Simulation summary

Calculations on orthorhombic MoW2N3 (Imm2) (Imm2 ordering, 42% unlike pairs) with PET-OMAD-S (machine-learned potential) yield an energy relative to the Imm2 order with 50% unlike pairs of -0.211 meV/atom.
Calculations on α-gallium nitride with PET-MAD-S 1.6 (machine-learned potential) yield a volume of 11.4 Å³/atom. In experiments on GaN (P63mc), the volume is 11.52 Å³/atom (diffraction).
With r2SCAN, we obtain for monoclinic CuCrO5P (C2/c) a density of 4.48 g/cm³ and a cohesive energy of 5.14 eV/atom.
Calculations on CsCl-type LaMg (under uniaxial strain of +1% in the [001] direction) with PBEsol yield a density of states within about 0.2 eV of the Fermi level of 0.991 states/eV per atom, a mean Fermi velocity of 3.704 10⁵ m/s, a Drude plasma energy (mean over directions) of 3.789 eV, a Drude plasma energy (in the basal plane) of 3.779 eV, a Drude plasma energy (along c) of 3.810 eV and a resistivity times mean free path, ρλ (mean over directions) of 14.49 10⁻¹⁶ Ω m².